First-principles data

[r2SCAN] L12 ZrIr3 (Pm-3m), (110) surface: surface energy = 2.87 J/m²
[r2SCAN] RbNa(BF4)2 (P-3, trigonal): electronic permittivity = 1.71, lowest optical vibration = 62 cm⁻¹, highest vibration at Γ, with the longitudinal shift = 1148 cm⁻¹, polar coupling factor 1/ε∞ − 1/ε0 = 0.312
[PBEsol] CaGaSiH (P3m1), -3% biaxial strain in the (0001) plane: lattice constant a = 3.932 Å, lattice constant c = 4.716 Å, density = 3.653 g/cm³, shortest distance from Ca to its first shell of neighbours = 2.291 Å, longest distance from Ca to its first shell of neighbours = 2.291 Å; vs lab value: unstrained CaGaSiH (P3m1): a = 4.091, c = 4.763 Å (diffraction)
[r2SCAN+rVV10] Rb3HgF5 (P6_3/mcm, hexagonal): magnetic moment = 0.00 μB per atom
[r2SCAN+rVV10] CsYTe4 (P4/nbm): bulk modulus = 31 GPa
[PBEsol, from the optical spectrum] ZrIrPt (Pnma, orthorhombic), wavelength: 450, thickness: 10: plasma energy of the free electrons = 3.40 eV
[r2SCAN] MgZrRu6B (F-43m, cubic): density = 9.57 g/cm³, cohesive energy = 5.81 eV/atom, states at Fermi level = 1.10 per eV per atom
[PBE] ZrPt (P6_3/mmc, hexagonal): formation energy = -0.88 eV per atom; vs lab value: ZrPt (Cmcm): formation enthalpy = -190 kJ/mol